DFT results

r²SCAN predicts that orthorhombic CaYCo (Cmcm) (moments aligned ferromagnetically) has a D(E) averaged from about 0.4 eV below to about 0.4 eV above EF of 0.842 states/eV per atom, a spin polarization P close to the Fermi level of -17.66 % and a largest local spin magnetic moment μ_spin of 1.394 μB. r2SCAN+rVV10 gives La3PdN (P2/m) a plasma frequency ωp of 2.05 eV, a root-mean-square Fermi velocity of 2.84 ×10⁵ m/s, an interconnect figure of merit ρλ of 34.7 ×10⁻¹⁶ Ω m², a minimum plasma frequency of 1.41 eV, a max. plasma freq. of 2.62 eV and a resistivity scaling figure of merit ρλ for the best axis of 21.5 ×10⁻¹⁶ Ω m². MACE-MPA-0 (machine-learned potential) gives triclinic Cd2MgZn3Se6 (P1) a V/N of 26.3 Å3/atom. r²SCAN gives LiSmO2 (P21/c) (at 300 K) an a-axis lattice thermal conductivity of a single 100 nm grain of 2.2 W/(m K), a phonon thermal conductivity in the b direction inside one 100 nm grain of 1.9 W/(m K) and a lattice thermal conductivity along the c axis within a single 100 nm grain of 2.0 W/(m K). r2SCAN with HSE06 band edges gives N on O's site in HfAs2O7 (P21/c) (site 4e at 0.46 0.07 0.36) (remark: further charges may be stable) an unpaired electron number in the q = +3 state of 0.00, an unpaired electron number in the q = +2 state of 1, an unpaired electron number in the q = 0 state of 1 and an unpaired electron number in the q = -1 state of 0.00. r²SCAN predicts that orthorhombic Ba2MnS3F2 (Pnma) has an electric field gradient (EFG) Vzz at barium nuclei of 0.85 ×10²¹ V/m², a Ba-site field-gradient asymmetry parameter of 0.84, a magnitude of CQ(Ba) of 4.83 MHz, a highest Ba NQR frequency of 2.69 MHz, an electric field gradient (EFG) Vzz at manganese nuclei of -5.65 ×10²¹ V/m² and a Mn-site field-gradient asymmetry parameter of 0.33. a fit to the RPA's screening (on r2SCAN's bands) predicts that rhombohedral Cd2Ge2Te3Se (R3m) has an inverse screening length of 1.16 Å⁻¹. r²SCAN predicts that Ca2Au3Zn2 (C2/m) has a K0 of 70 GPa. r2SCAN+rVV10 predicts that melt-quenched amorphous Al0.67Y0.33O1.5 (remark: a learned potential made the glass) has a material density of 3.92 g/cm^3. r²SCAN gives orthorhombic OsB2 (Pmmn) (+1% biaxial strain in the (001) plane) a unit-cell edge length a of 2.903 Å, a b lattice parameter of 4.730 Å, a unit cell dimension c of 4.060 Å, a D_calc of 12.62 g/cm^3, an average nearest-neighbor distance ⟨dNN⟩ of 1.952 Å and a minimum first-shell distance around Os of 2.166 Å. Experimentally, OsB2 (Pmmn) has a = 2.872, b = 4.684, c = 4.076 Å (diffraction, on the paper's own axes). Experimentally, unstrained OsB2 (orthorhombic, Pmmn) has a density of 12.83 g/cm³ (theoretical density). r²SCAN predicts that orthorhombic La6GeSi2 (Immm) has a mean-field transition temperature TMF of 61 K and a Weiss constant θ of 40 K. HSE12s predicts that a neutral Zn-on-Pt antisite defect (4-fold site) in tetragonal Ba2Pt3PdZn4 (P-4m2) (30 atoms/cell) has a D(E) averaged from about 0.4 eV below to about 0.4 eV above EF of 0.300 states/eV per atom. PET-OMAD-S (machine-learned potential) predicts that wulfenite (PbMoO4) (I41/a) (at 6 GPa) has a V/N of 13.7 Å3/atom. Measurements on PbMoO4 (I41/a) at ambient pressure find a volume of 14.88 Å³/atom (diffraction). HSE06 with spin–orbit coupling predicts that rhombohedral Sb2Te3 (R-3m) has a Sc (undoped, 600 K) of 278 μV K⁻¹ and a Sc (undoped, 900 K) of 228 μV K⁻¹. r²SCAN gives cubic La31Bi (Pm-3m) a D_calc of 6.45 g/cm^3, a cohesive energy (E_coh) of 3.93 eV per atom and a N(EF) of 1.72 per eV per atom. r²SCAN predicts that rhombohedral ZrPd4Al3 (R-3m) has a shortest Pd–Al distance of 2.48 Å and a shortest Zr–Pd distance of 2.86 Å.